Calculated properties

Calculations on NiZr$_{6}$Te$_{2}$ [P$\bar{6}$2m] with r²SCAN yield a nearest-neighbour Zr–Ni distance of 2.61 Å and a nearest-neighbour Zr–Te distance of 2.99 Å. Calculations on Sc2S2Te [Cm] with r2SCAN+rVV10 yield an a-axis length of 6.607 Å, a cell parameter along the b axis of 3.816 Å, a cell parameter along the c axis of 9.627 Å, a density ρ of 3.958 g/cm³, an average nearest-neighbor distance ⟨d$_{NN}$⟩ of 2.645 Å and a S–neighbour distance averaged over the 3 closest atoms of 2.609 Å. With r²SCAN, we obtain for GaVO4 [I-4] a largest component of the Pockels tensor of 1.87 pm/V, a largest EO figure of merit n³r of 8.68 pm/V and a maximum electro-optic figure of merit n³r/ε (ε along the field) of 1.58 pm/V. With r²SCAN, we obtain for the (001) surface plane of MnNaSi$_{2}$O$_{6}$ [C2/c] (10.4 Å thick layer) a largest atomic spin magnetic moment of 3.550 μB. With r2SCAN+rVV10, we obtain for amorphous Hf78La14Si8 oxide (remark: a learned potential made the glass) a density ρ of 8.346 g/cm³, a Young's modulus of elasticity of 119.354 GPa, an average cation CN of 6.267, a bond length (mean) of 2.140 Å and a formation energy per atom (E$_{form}$) of -3.685 eV per atom. Calculations on Sm$_{4}$Si$_{2}$O$_{7}$Se$_{3}$ [I4$_{1}$/amd] with r²SCAN yield a V/N of 16.0 Å³ per atom. Calculations on GdLiPo$_{2}$ [R$\bar{3}$m] with r2SCAN+rVV10 shifted to the HSE06 gap yield a n$_{∞}$ of 3.02, an electronic part of the relative permittivity (ε$_{el}$) of 9.14, a RI at 589 nm of 3.79, a birefringence Δn at long wavelengths of 0.171, a birefringence (λ = 589 nm) of 0.465 and a direct absorption edge (α = 1 μm⁻¹) of 1.73 eV. Calculations on Au$_{2}$Ca$_{3}$ [R$\bar{3}$] with r²SCAN yield a ħω_p of 2.84 eV, a root-mean-square Fermi velocity of 3.96 ×10⁵ m/s, a product of resistivity and mean free path of 25.9 ×10⁻¹⁶ Ω m², a minimum plasma frequency of 2.66 eV, a plasma frequency along the direction where it is highest of 3.16 eV and a ρλ product along the best axis of 22.2 ×10⁻¹⁶ Ω m². Calculations on Ca vacancy in Ca4(CN2)N2 [Pnma] (site 4c at 0.38 0.25 0.88) with r2SCAN with HSE06 band edges yield an unpaired electron count at charge -1 of 1 and an unpaired electron count at charge -2 of 0.00. Calculations on Nb$_{3}$TaSe$_{6}$ [P6$_{3}$22] with r²SCAN yield an average volume of tantalum atoms by Bader partitioning of 15.3 Å^3, an average volume of niobium atoms by Bader partitioning of 14.7 Å^3 and an average volume of selenium atoms by Bader partitioning of 24.9 Å^3. Calculations on Al$_{3}$Ag$_{3}$Ca [P2$_{1}$/m] with r²SCAN yield an imaginary part of the interband dielectric function at 3 eV of 12 and an imaginary part of the interband dielectric function at 5 eV of 3.7. Calculations on a Mg antisite on the Sn site in SnMgAg$_{2}$S$_{4}$ [I$\bar{4}$] with r2SCAN with HSE06 band edges (remark: further charges may be stable) yield a (2−/−) CTL above the VBM of 1.18 eV and a (2−/−) CTL below the CBM of 0.74 eV. Calculations on Ga$_{9}$Pd$_{3}$Mg$_{2}$ [C2/c] with r²SCAN yield an average volume of magnesium atoms by Bader partitioning of 6.7 Å^3, an average volume of palladium atoms by Bader partitioning of 21.3 Å^3 and an average volume of gallium atoms by Bader partitioning of 17.8 Å^3. Calculations on TlSbF$_{6}$ [R$\bar{3}$] with PBEsol yield a density ρ of 5.624 g/cm³, an average nearest-neighbor distance ⟨d$_{NN}$⟩ of 2.042 Å, an a-axis length of 7.660 Å, a cell parameter along the c axis of 7.672 Å and a mean distance d$_{avg}$ of the 6 nearest atoms from the Sb site of 1.912 Å. Measurements on TlSbF6 (R-3) find a = 7.67 Å (powder X-ray diffraction). With r2SCAN+rVV10 shifted to the HSE06 gap, we obtain for Si2C3H6Cl4 [P-1] a refractive index n at 43° from [010] (λ = 589 nm) of 1.66, a principal index of refraction at λ = 589 nm with vibration direction 31° from c of 1.70 and a principal refractive index at 589 nm (28° from a) of 1.71. With r2SCAN+rVV10, we obtain for PtY$_{8}$Ge$_{3}$Te$_{4}$ [R$\bar{3}$m] a principal EFG component V$_{zz}$ at the Ge site of 1.42 ×10²¹ V/m², a Ge quadrupolar asymmetry parameter η$_{Q}$ of 0.93, a Ge quadrupolar coupling magnitude of 6.72 MHz and a highest NQR transition frequency for Ge of 1.04 MHz.